monoclinic MnW2Cl10 (No. 15) by r²SCAN+U+rVV10 → theoretical bandgap energy 0.75 eV
TiAgCu4 (F-43m), +1.5% shear strain between [001] and [110] by HSE06 hybrid DFT → theoretical bandgap energy 0.00 eV
orthorhombic CsNa2BSeS2 (No. 59) by HSE06 hybrid DFT → theoretical bandgap energy 3.22 eV
chalcopyrite ZnSnP2, +2% (110) biaxial strain by LAK → theoretical bandgap energy 1.43 eV; vs observed: unstrained ZnSnP2 (I-42d): band gap = 1.62 eV
trigonal BaIrSbO6 (No. 149) by r2SCAN meta-GGA → theoretical bandgap energy 0.47 eV
monoclinic Ca4Al2Si2O11 (No. 9) by DD-RSH-CAM → theoretical bandgap energy 8.37 eV
Ca7Ge2S6 (R-3m) by HSE06 hybrid DFT → theoretical bandgap energy 1.14 eV
monoclinic C4H8N2OS (No. 14) by r²SCAN+rVV10 → theoretical bandgap energy 3.21 eV
orthorhombic CdCuSb2 (No. 38) by HISS+SOC → theoretical bandgap energy 0.00 eV
monoclinic HfNb3Si2Ge2 (No. 6), under +2.4% shear between [001] and [010] by LAK → theoretical bandgap energy 0.00 eV
NiAs-type SnCu, +2% (0001) biaxial strain by MS-B86bl → theoretical bandgap energy 0.00 eV
monoclinic La8Sn3Sb3 (No. 5) by r²SCAN+rVV10 → theoretical bandgap energy 0.00 eV
tetragonal BeZnSi2As4 (No. 82) by HSE06 hybrid DFT → theoretical bandgap energy 1.76 eV
tetragonal CaPd2P2 (No. 139) by r2SCAN meta-GGA → theoretical bandgap energy 0.00 eV; vs observed: band gap = 0 eV (ThCr2Si2 type, a metal, no gap)
monoclinic Ba2Cu(BO3)2 (No. 12) by r2SCAN meta-GGA → theoretical bandgap energy 1.79 eV
orthorhombic InOCl (No. 59) by HSE06 hybrid DFT → theoretical bandgap energy 3.81 eV
Cu2CdSiSe2S2 (Fmm2) by HSE06 hybrid DFT → theoretical bandgap energy 1.90 eV
triclinic Ag10Si4O13 (No. 2) by HSE06 hybrid DFT → theoretical bandgap energy 1.63 eV
orthorhombic ZrInSb2 (No. 38) by MS-PBEl → theoretical bandgap energy 0.00 eV
triclinic Pt8SeS7 (No. 1), [010] axis strained by +1.6%, remaining dimensions unchanged by Hartree-Fock → theoretical bandgap energy 9.01 eV
monoclinic Zr2FeCo6 (No. 12) by HSE06 hybrid DFT → theoretical bandgap energy 0.00 eV
monoclinic Ag3BiSe4 (No. 8) by HSE06 hybrid DFT → theoretical bandgap energy 0.22 eV
orthorhombic SrIn2NpF8 (No. 47) by r²SCAN+U → theoretical bandgap energy 1.04 eV
monoclinic Ge2Si7C (No. 8) by HSE06 hybrid DFT → theoretical bandgap energy 0.00 eV
tetragonal PaPtCuSi2 (No. 119) by r2SCAN meta-GGA → theoretical bandgap energy 0.00 eV
B20 RuSi by r²SCANh → theoretical bandgap energy 0.73 eV; vs observed: band gap = 0.26 eV (electrical transport)
hexagonal KScS2 (No. 194) by HSE06 hybrid DFT → theoretical bandgap energy 2.85 eV
tetragonal LaAgNb2O7 (No. 119) by r2SCAN meta-GGA → theoretical bandgap energy 1.51 eV
W4Se5Te3 (Cm), +2.4% uniaxial strain along [010] by HSE06@PBE → theoretical bandgap energy 1.26 eV
tetragonal Ag3CuS2 (No. 88), +0.8% (001) biaxial strain by DD-r²SCANH → theoretical bandgap energy 1.96 eV; vs observed: unstrained Ag3CuS2 (jalpaite, I41/amd): band gap = 1.05 eV (298 K, direct)
monoclinic Ti5Ge2Si3 (No. 10) by DFT (PBEsol) → theoretical bandgap energy 0.00 eV
CdLaYAl (F-43m) by HISS → theoretical bandgap energy 0.00 eV